Calculated properties

[PBE+D3(BJ)] Bi2Te3, 2D form: formation energy from the elements = -0.14 eV atom⁻¹
[GGA-PBEsol] B3N2P (I-4m2): bulk modulus B_0 = 275 GPa
[HSE] hexagonal CoWN2 (P6_3/mmc, No. 194): theoretical minimum direct band gap = 0.70 eV
[r2SCAN+rVV10] cubic HgGe3Te4 (Pm-3m, No. 221): mean atomic volume = 26.5 A^3/atom
[r²SCAN] tetragonal CuMnF4 (I4/mcm, No. 140): highest magnetic moment on any atom = 4.34 μB, magnetization = 0.70 T, E(lowest non-FM order) − E(FM) = -48 meV per magnetic atom
[r2SCAN+rVV10] K2CuInCl6 (Fm-3m): net magnetic moment μ = 0.00 μ_B/atom
[GGA-PBE] LaAlSi (P-6m2) (remark: doubtful): DOS within ~0.2 eV of E_F = 0.255 states/eV per atom
[r²SCAN] Ta3Ru2Al (P4/mmm): formation energy from the elements = -0.29 eV atom⁻¹
[PET-OMAD-S (machine-learned potential)] zinc-blende AlP (F-43m, No. 216), ε_biax = -1.6% in the (110) plane: lowest zone-centre optic mode frequency (negative when imaginary) = 440.3 cm-1, mean κ_lat (T = 300 K) = 86.95 W/m-K, isotopically pure lattice thermal conductivity κ_pure at 300 K, averaged over x, y and z = 86.95 W/m-K [measured: unstrained AlP (cubic, F-43m): thermal conductivity = 92 W/(m K)]
[HSE] monoclinic ThHfO4 (C2/c, No. 15): theoretical minimum direct band gap = 6.51 eV
[r²SCAN] Na2IF (P4/mmm) (remark: doubtful: it includes the strain energy of another functional's geometry): ΔE_mix vs. Fm-3m NaI and Fm-3m NaF = 370.8 meV per atom
[r2SCAN+rVV10] tetragonal K2F3 (I4/mmm, No. 139): net magnetic moment μ = 0.00 μ_B/atom
[GGA-PBEsol] orthorhombic ordered Sn0.75Si0.25O2 (Immm, No. 71): average distance from Si to its 6 nearest neighbors = 1.844 angstrom
[r2SCAN+rVV10] monoclinic NH4Na2I3 (Cm, No. 8): mean atomic volume = 22.5 A^3/atom
[r2SCAN+rVV10] trigonal Tl2Ag3InTe4 (P-3m1, No. 164): density ρ = 7.47 g/cm^3, E_compound − E_competing phases = 41 meV per atom, cohesive energy of the solid = 2.94 eV atom⁻¹, electronic DOS g(E_F) = 0.02 per eV per atom
[r²SCAN] NaFeS2 (R3): highest magnetic moment on any atom = 3.47 μB, magnetization = 0.00 T, E(lowest non-FM order) − E(FM) = -436 meV per magnetic atom
[AM05] FePt (R-3m) (remark: doubtful: it includes the strain energy of another functional's geometry): formation energy from the elements = -0.09 eV atom⁻¹ [measured: FePt (P4/mmm): formation enthalpy = -45.9 kJ/mol]
[r2SCAN+rVV10] orthorhombic KAgTe (Cmcm, No. 63): formation energy from the elements = -0.65 eV atom⁻¹
[r2SCAN+D4] Bi4Te3S3 (R3m): net magnetic moment μ = 0.00 μ_B/atom
[GGA-PBEsol] tetragonal W2RhAl5 (P4/mmm, No. 123): c33 = 272.2 GPa, c44 = 96.00 GPa, ν (Hill average) = 0.308, longitudinal sound velocity v_l (polycrystalline) = 5.670 km s⁻¹, polycrystalline shear wave velocity = 2.986 km s⁻¹, Debye characteristic temperature from elastic data = 405.3 K
[PET-OMat-S (machine-learned potential)] tetragonal YScGa2N4 (P4mm, No. 99) (remark: without LO-TO splitting): maximum zone-center phonon frequency (no LO-TO splitting) = 734 cm-1
[r2SCAN+rVV10] tetragonal Rb2Sn2Po7 (P4/mbm, No. 127): mean atomic volume = 42.5 A^3/atom
[GGA-PBEsol] hexagonal CdSe (P6_3/mmc, No. 194): density ρ = 6.997 g/cm^3, ⟨d_NN⟩ = 2.832 angstrom, a-axis lattice constant = 3.993 angstrom, lattice parameter c = 6.580 angstrom, minimum distance from Cd to any other atom = 2.832 angstrom [measured: CdSe (hexagonal 6mm, P63mc): density = 5684 kg/m³]
[PET-OMAD-S (machine-learned potential)] tetragonal ordered Hf0.75Ti0.25N (P4/mmm, No. 123): c44 = 114.8 GPa, ν (Hill average) = 0.240, longitudinal sound velocity v_l (polycrystalline) = 6.126 km s⁻¹, polycrystalline shear wave velocity = 3.582 km s⁻¹, Debye characteristic temperature from elastic data = 532.9 K